Calculated properties

Formula	Space group	System	Theory	Remark	Result	measured
Sc2TiSnN	P4/mmm	-	DFT (r2SCAN)	-	magnetization M 0.00 μ_B/atom	-
gamma′-GaSe	R-3m	-	HSE06+SOC	-	undoped electrical conductivity over relaxation time at 900 K 0.00013 ×10¹⁸ per Ω m s	-
AuKSi2	P4/mmm	-	rSCAN	-	electron effective mass 0.39 m₀	-
MgCuAgF6	C2/c	-	r2SCAN+U	-	formation energy -2.32 eV atom⁻¹	-
AgCaBaF7	P21/c	-	DFT (r2SCAN)	-	stiffness coefficient c11 62.7 GPa; stiffness coefficient c12 44.8 GPa; stiffness coefficient c13 34.2 GPa; stiffness coefficient c22 79.4 GPa; stiffness coefficient c23 34.7 GPa; stiffness coefficient c33 86.8 GPa	-
YGe2(010) slab	Cmmm	Ge termination above Y, Ge and Ge	DFT (r2SCAN)	-	specific surface energy 0.67 J/m²	-
Mo0.25V0.75O2	P42/mnm	disordered solid solution	r2SCAN+U	-	mean magnitude of ms(V) inside atomic spheres 1.00 μB; mean magnitude of ms(Mo) inside atomic spheres 0.86 μB; mean magnitude of ms(O) inside atomic spheres 0.06 μB	-
Bi2ZrMg	P4/mmm	-	r2SCAN+rVV10	-	formation energy -0.26 eV atom⁻¹	-
WTi	Amm2	-	DFT (r2SCAN)	-	ħω_max 36 meV	-
Ru2SbAs3	Pm	-	DFT (r2SCAN)	-	stiffness coefficient c11 297 GPa; stiffness coefficient c12 97.7 GPa; stiffness coefficient c13 99.1 GPa; stiffness coefficient c22 247 GPa; stiffness coefficient c23 40.9 GPa; stiffness coefficient c33 355 GPa	-
TaV2TiSi4	Pmm2	-	DFT (r2SCAN)	doubtful	near-Fermi-level density of states (DOS, window half-width ≈ 0.2 eV) 0.514 states/eV per atom	-
IrZnAsO6	P-31c	at T = 300 K	DFT (r2SCAN)	-	phonon frequency below which 50% of the heat is carried for a grain size of 100 nm 81 cm⁻¹; phonon frequency below which 90% of the heat is carried for a grain size of 100 nm 256 cm⁻¹	-
AlGaB2N4	Pm	-	DFT (r2SCAN)	-	formation energy -1.01 eV atom⁻¹	-
Cu3InTiS4	P21/m	-	DFT (r2SCAN)	-	hole effective mass along [010] 0.67 m₀; hole effective mass along [100] 1.3 m₀; effective mass of holes along c* 15 m₀	-
FeSc6S2	P-62m	-	DFT (r2SCAN)	-	unscreened Drude plasma energy 1.93 eV; minimum principal-axis bare plasma energy ħω_p,min 1.34 eV; position of the lowest plasmon resonance 3.57 eV; photon-energy span of the clear window above the plasmon 0.00 eV; solar energy absorption of an opaque layer 48 %; visible transmittance T_vis at a film thickness of 10 nm 31 %	-
PuDySr2O6	P21/c	-	r2SCAN+U	4f levels left out	theoretical band gap 2.05 eV	-
Se	P3221	-	hybrid DFT (HSE06)	-	theoretical lowest direct bandgap 1.97 eV; theoretical energy gap including spin-orbit interaction 1.79 eV; theoretical lowest direct bandgap including spin-orbit interaction 1.93 eV	Se (P21/c): optical gap 2.2 eV (300 K, optical transmission); Se (hexagonal tellurium structure): band gap 1.8 eV (298 K)
HfCu2K2Te4	C222	-	DFT (r2SCAN)	-	density 5.39 g/cc; formation energy with respect to competing phases -2 meV per atom; cohesive energy 3.62 eV atom⁻¹	-
Mg3Ni2O6	C2/m	gap: own, wavelength: 365, period: 100, width: 30, height: 150	r2SCAN, with independent particles	-	365 nm refractive index (RI) of the film 2.16; extinction coefficient κ of the film at a wavelength of 365 nm 0.64	-
Cu3B6O12·H2O	Fdd2	-	r2SCAN+U	-	theoretical band gap 2.25 eV	-
SiH2Cl6	C2/c	-	r2SCAN+rVV10	-	me* (28° from c*) 0.66 m₀; effective electron mass in the b direction 0.87 m₀; me* at 10° from [10−1] 0.92 m₀	-
vacancy-ordered double perovskite Rb2TeBr6	-	based on the r²SCAN-rVV10 crystal structure	G0W0 from r2SCAN	-	theoretical band gap 3.35 eV	optical gap 2.0 eV (300 K, diffuse reflectance)
NaCl-type SrSe	-	-	AM05	-	formation energy -2.04 eV atom⁻¹	formation enthalpy -385.8 kJ/mol (298 K)
Ga4HgP4Se	R3m	electrons in the conduction band	HSE06+SOC	-	maximum PF/τ at room temperature with a Seebeck coefficient of at least 100 μV/K in magnitude 16 ×10¹⁰ W/(m K² s)	-